DFT results

With r2SCAN, we obtain for MgZr2C (0001) (P63/mmc) (Zr termination above C) an E_vac − E_F of 3.68 eV. With r2SCAN+rVV10 with HSE06 band edges, we obtain for substitutional Sr on the Ag site (SrAg) in Ag2HgSnSe4 (Pmn21) (at the chemical potential limit most favorable to the defect) a defect formation energy ΔH_D,q (q = +1, E_F = E_V) of 0.56 eV and a defect formation energy ΔH_D,q (q = 0, E_F = E_V) of 0.99 eV. With r2SCAN, we obtain for La4PdGa3 (Pmm2) a formation enthalpy of -0.69 eV/atom. With MS-PBEl, we obtain for CuS2 (R-3m) a N(E) within ~0.4 eV of E_F of 0.401 states/eV per atom. With r2SCAN + SOC, we obtain for holes in Hf3SiO8 (P-43m) (remark: The holes are so heavy that they may hop rather than move in bands, which the calculation assumes) a thermoelectric power at room temperature and a carrier density of 1e+18 cm⁻³ of 860 uV/K, a thermoelectric power at room temperature and a carrier density of 1e+19 cm⁻³ of 661 uV/K, a thermoelectric power at room temperature and a carrier density of 1e+20 cm⁻³ of 463 uV/K and a thermoelectric power at room temperature and a carrier density of 1e+21 cm⁻³ of 265 uV/K. Calculations on BaZn3Sn4O12 (Im-3) with r2SCAN yield an average on-site force constant of Ba of 183 N/m, an average on-site force constant of Zn of 133 N/m, an average on-site force constant of Sn of 398 N/m and an average on-site force constant of O of 196 N/m. With r2SCAN, we obtain for Ba2Mg17 (10-11) (R-3m) (BaMg2 termination above 2 Mg) an E_vac − E_F of 3.08 eV. With HSE06, we obtain for Mn substituting for Y in Al₇N₈Y (Cm) an ε(2+/+) − E_v of 0.74 eV, an E_c − ε(2+/+) of 3.79 eV, an ε(+/0) − E_v of 1.40 eV, an E_c − ε(+/0) of 3.13 eV, an ε(0/-) − E_v of 2.12 eV and an E_c − ε(0/-) of 2.41 eV. Calculations on LaNbO4 (P21) with r2SCAN yield an atomic volume of 13.7 Å^3/atom. In the lab, LaNbO4 (C2/c) shows a volume of 13.95 Å³/atom (diffraction). With r2SCAN, we obtain for Hf3Se4 (P63/m) a magnetization M of 0.00 μ_B/atom. With HSE06, we obtain for Sn(PO4)F (Pnma) a theoretical band gap of 4.96 eV. Calculations on ScHf2N3 (10-10) (P-3m1) (11.0-Å-thick slab) with r2SCAN yield an average distance from each atom to its closest neighbor of 2.129 Å, a film thickness t from the outermost nuclear positions of 9.858 Å and a minimum distance between any two atoms of 1.952 Å. With r2SCAN shifted to the HSE06 gap, we obtain for RaAg6F12 (R-3m) an ordinary refractive index at 589 nm of 0.55 and a refractive index n_c at 589 nm of 1.69. Calculations on C12H17ClFNO (P21) with r2SCAN+rVV10 yield a ⟨V_Bader⟩(C) of 9.0 Å3, a ⟨V_Bader⟩(H) of 5.8 Å3, a ⟨V_Bader⟩(O) of 16.6 Å3, a ⟨V_Bader⟩(N) of 10.1 Å3, a ⟨V_Bader⟩(Cl) of 34.3 Å3 and a ⟨V_Bader⟩(F) of 15.6 Å3. Calculations on hexagonal Ge2Sb2Te5 with Meep, on r2SCAN+D4 yield a 248 nm extinction ratio as a wire-grid polarizer of 16.2 dB and a wire-grid polarizer transmittance at 248 nm of 42 %. Calculations on NaV2O4 (C2/c) with BEEF-vdW yield a theoretical band gap of 0.00 eV.